First-principles data

With r2SCAN, we obtain for intermetallic NbMnNi (Imma) an E above hull of 52 meV per atom, an energy of cohesion of 4.91 eV/atom, a total density of states (TDOS) at EF of 1.17 per eV per atom, a band-structure Sommerfeld coefficient γ_band of 8.31 mJ/(mol K²) and a mass density of 8.36 g/cm³.
With PET-OMAD-S (machine-learned potential), we obtain for zinc-blende GaN (F-43m) an αV/3 (300 K) of 4.085 ppm/°C, a thermodynamic Grüneisen parameter γth at 300 K of 0.843, a constant-pressure heat capacity at 300 K of 35.94 J/(mol K) and an entropy at 298.15 K of 33.62 J/(mol K). When GaN (P63mc) is measured, the heat capacity is 35.4 J/(mol K) (single crystal, 298 K, DSC) and the standard entropy is 36.5 J/(mol K) (powder, 298 K, heat-capacity calorimetry). When GaN (hexagonal, P63mc) is measured, the linear thermal expansion coefficient is 5.59 10⁻⁶/K (used for in-plane mismatch).
With r2SCAN, we obtain for chalcomenite (CuSeO3·2H2O) a heat capacity at 50 K and constant volume of 30 J/(mol K), a heat capacity at 100 K and constant volume of 70 J/(mol K), a heat capacity at 200 K and constant volume of 124 J/(mol K), a heat capacity at 298 K and constant volume of 158 J/(mol K), a heat capacity at 600 K and constant volume of 207 J/(mol K) and a heat capacity at 1000 K and constant volume of 232 J/(mol K).
With r2SCAN, we obtain for V3PdN (vanadium palladium nitride) (Cmcm) an E above hull of 100 meV per atom, an energy of cohesion of 5.24 eV/atom, a total density of states (TDOS) at EF of 0.65 per eV per atom, a band-structure Sommerfeld coefficient γ_band of 7.65 mJ/(mol K²) and a mass density of 7.51 g/cm³.
Calculations on intermetallic Ti2Cd (I4/mmm) (keeping the Ti2Zn lattice) with PBEsol+DMFT yield an electronic heat capacity coefficient of 8.328 mJ/(mol K²).
With PBEsol+DMFT, we obtain for FeCoSi (Pnma) (+2.4% biaxial strain in the (010) plane) an electronic heat capacity coefficient of 22.086 mJ/(mol K²).
Calculations on ordered ZnSnAs1.5P0.5 (C2) with r2SCAN+rVV10 yield a phonon entropy Sph(50 K) of 17.6 J/(mol K), a phonon entropy Sph(100 K) of 49.2 J/(mol K), a phonon entropy Sph(200 K) of 100.8 J/(mol K), a phonon entropy Sph(298 K) of 136.8 J/(mol K), a phonon entropy Sph(600 K) of 203.6 J/(mol K) and a phonon entropy Sph(1000 K) of 254.0 J/(mol K).
With r2SCAN, harmonic, we obtain for Li12Mg3Hf2Zr7N18 (C2/m) a band-edge frequency ratio f_upper/f_lower of the first phononic bandgap calculated with r2SCAN (1 if no gap exists) of 1, an E_ZPE (r2SCAN) of 75.0 meV per atom and a vib. entropy (298 K, r2SCAN) of 638 J/(mol K).
With r2SCAN, we obtain for intermetallic Ni12CuAl3 (P4/mmm) an E above hull of 20 meV per atom, an energy of cohesion of 4.71 eV/atom, a total density of states (TDOS) at EF of 0.64 per eV per atom, a band-structure Sommerfeld coefficient γ_band of 24.0 mJ/(mol K²) and a mass density of 8.08 g/cm³.
Calculations on intermetallic Ti9GaAl2 (P4/mmm) with r2SCAN yield an E above hull of 24 meV per atom, an energy of cohesion of 4.64 eV/atom, a total density of states (TDOS) at EF of 0.88 per eV per atom, a band-structure Sommerfeld coefficient γ_band of 25.0 mJ/(mol K²) and a mass density of 4.67 g/cm³.
With PBEsol+DMFT, we obtain for intermetallic NiAgIn4 (P4/mmm) an electronic heat capacity coefficient of 5.364 mJ/(mol K²).
With r2SCAN, we obtain for intermetallic NbMnRu2 (P4/mmm) an E above hull of 0.0 meV per atom, an energy of cohesion of 5.87 eV/atom, a total density of states (TDOS) at EF of 0.46 per eV per atom, a band-structure Sommerfeld coefficient γ_band of 4.32 mJ/(mol K²) and a mass density of 9.88 g/cm³.
With r2SCAN, we obtain for ScZrSe3 (P-6c2) an E above hull of 55 meV per atom, an energy of cohesion of 5.19 eV/atom, a total density of states (TDOS) at EF of 0.24 per eV per atom, a band-structure Sommerfeld coefficient γ_band of 2.90 mJ/(mol K²) and a mass density of 5.08 g/cm³.
With r2SCAN, we obtain for intermetallic Li5Sn2 (R-3m) a phonon entropy Sph(50 K) of 22.4 J/(mol K), a phonon entropy Sph(100 K) of 63.0 J/(mol K), a phonon entropy Sph(200 K) of 139.3 J/(mol K), a phonon entropy Sph(298 K) of 198.1 J/(mol K), a phonon entropy Sph(600 K) of 312.2 J/(mol K) and a phonon entropy Sph(1000 K) of 399.7 J/(mol K).
Calculations on SrPd2Si (strontium palladium silicide) (Pmmn) with r2SCAN yield an E above hull of 23 meV per atom, an energy of cohesion of 4.43 eV/atom, a total density of states (TDOS) at EF of 0.36 per eV per atom, a band-structure Sommerfeld coefficient γ_band of 3.36 mJ/(mol K²) and a mass density of 6.42 g/cm³.
With PBEsol+DMFT, we obtain for NiAg2CuO4 (P2/m) (-0.5% biaxial strain in the (001) plane) an electronic heat capacity coefficient of 15.704 mJ/(mol K²).